First-principles data

In experiments on InTaO4 (P2/c), the highest zone-centre phonon is 829 cm⁻¹ (powder, Raman scattering).
Q: What does DFT-r2SCAN give for wolframite indium orthotantalate (No. 13) (remark: without LO-TO splitting)?
A: The highest Γ-point phonon frequency is 821 1/cm.

Q: What does DFT-r2SCAN give for tilasite (CaMg(AsO4)F) (remark: without LO-TO splitting)?
A: The highest Γ-point phonon frequency is 864 1/cm.

Task: estimate the r2SCAN+D3(BJ) result for Sc2GeSe4 (R-3m) (remark: without LO-TO splitting).
Answer: highest Γ-point phonon frequency 293 1/cm

Task: estimate the DFT-r2SCAN result for HfTiSi (No. 129) (+2.4% [110] uniaxial strain) (remark: without LO-TO splitting).
Answer: highest Γ-point phonon frequency 362 1/cm

Q: What does DFT-r2SCAN give for La4Rh3 (No. 220) (remark: without LO-TO splitting)?
A: The highest Γ-point phonon frequency is 138 1/cm.

Q: What does HISS give for MgYSn2 (No. 123) (under +1.5% shear between [001] and [110]) (remark: without LO-TO splitting)?
A: The highest Γ-point phonon frequency is 212 1/cm.

Experimentally, SiC (3C (zinc blende), F-43m) has a highest zone-centre phonon of 797.5 cm⁻¹ (292 K, FTIR reflectance).
Q: What does DFT-r2SCAN give for 8H-SiC (P63mc) (remark: without LO-TO splitting)?
A: The highest Γ-point phonon frequency is 964 1/cm.

Task: estimate the DFT-PBEsol result for Pb2ZnSe3 (No. 9) (in the unit cell of Cd2ZnSe3) (remark: without LO-TO splitting).
Answer: highest Γ-point phonon frequency 256 1/cm

Q: What does DFT-r2SCAN give for NbVAu2 (No. 123) (remark: without LO-TO splitting)?
A: The highest Γ-point phonon frequency is 201 1/cm.

Q: What does PET-MAD-S 1.6 (machine-learned potential) give for Al2AsSb (No. 25) (remark: without LO-TO splitting)?
A: The highest Γ-point phonon frequency is 361 1/cm.

Task: estimate the DFT-HSE06 result for Y3Si2 (No. 127) (remark: without LO-TO splitting).
Answer: highest Γ-point phonon frequency 311 1/cm

Q: What does DFT-r2SCAN give for Ba4SeTe3 (No. 65) (remark: without LO-TO splitting)?
A: The highest Γ-point phonon frequency is 121 1/cm.

Task: estimate the DFT-r2SCAN result for La4MgSi3O13 (No. 173) (remark: without LO-TO splitting).
Answer: highest Γ-point phonon frequency 1025 1/cm

Task: estimate the DFT-PBEsol result for ZnHgTi2O6 (R3) (-1.2% uniaxial strain along [0001]) (remark: without LO-TO splitting).
Answer: highest Γ-point phonon frequency 674 1/cm

Q: What does DFT-r2SCAN give for Cu2HgSnS4 (No. 31) (remark: without LO-TO splitting)?
A: The highest Γ-point phonon frequency is 352 1/cm.

As measured, unstrained CoSi (P213) has a highest zone-centre phonon of 420 cm⁻¹ (single crystal, infrared reflectivity).
Task: estimate the vdW-DF2 result for B20 cobalt monosilicide (No. 198) (uniaxial strain ∥ [111]: +3%, transverse dimensions constant) (remark: without LO-TO splitting).
Answer: highest Γ-point phonon frequency 380 1/cm

Q: What does DFT-r2SCAN give for Ga3BN4 (No. 8) (remark: without LO-TO splitting)?
A: The highest Γ-point phonon frequency is 825 1/cm.

Task: estimate the PET-OMat-S (machine-learned potential) result for CoZr4N5 (No. 87) (remark: not the ground state; without LO-TO splitting).
Answer: highest Γ-point phonon frequency 515 1/cm

Task: estimate the DFT-PBEsol result for YGe2TaO8 (No. 119) (remark: without LO-TO splitting).
Answer: highest Γ-point phonon frequency 883 1/cm

Task: estimate the MACE-MPA-0 (machine-learned potential) result for Pd2P (No. 36) (remark: without LO-TO splitting).
Answer: highest Γ-point phonon frequency 352 1/cm

Q: What does PET-OMat-S (machine-learned potential) give for ScRhPdCu (No. 47) (remark: without LO-TO splitting)?
A: The highest Γ-point phonon frequency is 231 1/cm.

Task: estimate the DFT-HSE06 result for Ho2MgGeO6 (No. 29) (remark: without LO-TO splitting).
Answer: highest Γ-point phonon frequency 759 1/cm

Q: What does r2SCAN+rVV10 give for CuGa5Te8 (No. 111) (remark: without LO-TO splitting)?
A: The highest Γ-point phonon frequency is 239 1/cm.

Q: What does DFT-r2SCAN give for BaAuSeF (No. 67) (remark: without LO-TO splitting)?
A: The highest Γ-point phonon frequency is 261 1/cm.

Task: estimate the MACE-MPA-0 (machine-learned potential) result for HfZrInN (P-3m1) (remark: without LO-TO splitting).
Answer: highest Γ-point phonon frequency 451 1/cm

Q: What does HSE12s give for CdLa3O (No. 221) (-1% [110] uniaxial strain) (remark: without LO-TO splitting)?
A: The highest Γ-point phonon frequency is 344 1/cm.

Task: estimate the PET-OMat-S (machine-learned potential) result for BaSrCa2Zn (No. 123) (remark: without LO-TO splitting).
Answer: highest Γ-point phonon frequency 188 1/cm

Q: What does PET-OMAD-S (machine-learned potential) give for LiIrTe2 (No. 164) (remark: without LO-TO splitting)?
A: The highest Γ-point phonon frequency is 329 1/cm.

Task: estimate the DFT-PBEsol result for MnAlF5 (Immm) (+2.4% biaxial strain in the (100) plane) (remark: without LO-TO splitting).
Answer: highest Γ-point phonon frequency 705 1/cm

Task: estimate the r2SCAN+rVV10 result for KSn(C2O4)F (No. 14) (remark: without LO-TO splitting).
Answer: highest Γ-point phonon frequency 1739 1/cm

Task: estimate the DFT-PBEsol result for In3Ga2AlP6 (No. 25) (remark: without LO-TO splitting).
Answer: highest Γ-point phonon frequency 427 1/cm

Q: What does DFT-r2SCAN give for K2ScH5 (No. 123) (in the unit cell of K2AlH5) (remark: without LO-TO splitting)?
A: The highest Γ-point phonon frequency is 2132 1/cm.